Simulation summary

Compound & Symmetry & System & Functional & Remark & Result & measured \\
\hline
TlAlF$_4$ & I4/mcm & - & r2SCAN & - & first-order pressure coefficient of the electronic gap -6.4 meV/GPa; calculated slope of E$_g$ versus the natural logarithm of volume 0.36 eV; calculated slope of the minimum direct gap vs. ln(V/V$_0$) 0.36 eV; bulk modulus B 56.3 GPa & - \\
La$_3$AlC$_3$ & Pmma & - & r2SCAN+D4 & - & bulk modulus K 65 GPa & - \\
V$_{12}$Cr & R$\bar{3}$m & - & r2SCAN & - & log-log slope of magnetic moment versus volume 6.01; bulk modulus B 157 GPa & - \\
orthorhombic benzene (C$_6$H$_6$) & - & (010) in-plane biaxial strain of +2.25%, no out-of-plane cell relaxation & rVV10 & doubtful: the cell isn't fully relaxed & calculated VBM–CBM gap 4.25 eV & unstrained C6H6 (Pbca): band gap = 8.0 eV (upper end of the quoted range of measured gaps) \\
Ti(SeO$_3$)$_2$ & P2$_1$/c & - & r2SCAN & - & volume 14.1 Å3/atom & volume = 13.75 Å³/atom (diffraction) \\
LiYI$_3$ & P2$_1$/m & - & r2SCAN+rVV10 & - & Y-projected spin moment magnitude from a calculation with spin-orbit coupling 0.43 μB & - \\
CoNi$_3$ & I4/mmm & - & HSE06 & doubtful: the cell isn't fully relaxed & calculated VBM–CBM gap 0.00 eV & - \\
Cu2HgGeSeS3 & Cm & - & r2SCAN & - & volume 20.7 Å3/atom & - \\
P6$_3$/mmc Mg(0001) deposited on Pnma CaSnO$_3$(001), lattice match 3 & - & - & r2SCAN+rVV10 & this method failed a lab check: work of separation & work of separation W$_{sep}$ 2.69 J/m^2 & - \\
Ba3Bi2ScO9 & P-3m1 & - & r2SCAN & - & partial DOS of Ba 5d states at E$_F$ per eV and Ba atom 0.001; partial DOS of Bi 6s states at E$_F$ per eV and Bi atom 0.28; partial DOS of Bi 6p states at E$_F$ per eV and Bi atom 0.037; partial DOS of Sc 3d states at E$_F$ per eV and Sc atom 0.14; partial DOS of O 2p states at E$_F$ per eV and O atom 0.13 & - \\
SrLaMnO$_4$ & I4mm & - & r2SCAN+U & - & imaginary part of the interband dielectric function at 0.5 eV 1.3; imaginary part of the interband dielectric function at 0.75 eV 2.3; imaginary part of the interband dielectric function at 1 eV 2.5; imaginary part of the interband dielectric function at 1.25 eV 2.3; imaginary part of the interband dielectric function at 1.5 eV 2.1; imaginary part of the interband dielectric function at 2 eV 3.6 & - \\
Ca$_3$Mg$_2$Sn$_4$ & C2/m & - & r2SCAN & - & EFG V$_{zz}$ (Mg) 0.43 ×10²¹ V/m²; (V$_{xx}$ − V$_{yy}$)/V$_{zz}$ at the Mg site 0.96; magnitude of the Mg quadrupole coupling constant 2.08 MHz; highest pure quadrupole resonance frequency of magnesium 0.554 MHz & - \\
Mn$_3$FeNi$_2$ & P4/mmm & (110) in-plane biaxial strain of +3%, no out-of-plane cell relaxation & PBEsol & - & wavenumber of the lowest-lying optical phonon at the Brillouin zone centre (negative if imaginary) 127.2 1/cm & - \\
ordered Mg$_3$Ga$_{0.5}$Al$_{0.5}$ & Amm2 & - & r2SCAN & - & calculated VBM–CBM gap 0.00 eV & - \\
Sr$_2$FeAlO$_6$ & Fm$\bar{3}$m & - & r2SCAN+U & - & R at λ = 450 nm 29 %; R at λ = 550 nm 34 %; R at λ = 633 nm 39 %; R at λ = 650 nm 39 % & - \\
Cs$_3$Tl$_3$CdCl$_8$ & R$\bar{3}$m & - & r2SCAN+rVV10 & - & conduction-band density-of-states effective mass 0.75 mₑ; CB effective density of states at 300 K 1.6e+19 cm⁻³; E$_{CB2}$ − E$_{CB1}$ 0.34 eV; effective mass of a hole (m*$_h$) 2.2 mₑ; valence band DOS mass 3.0 mₑ; valence-band effective DOS at 300 K 1.3e+20 cm⁻³ & - \\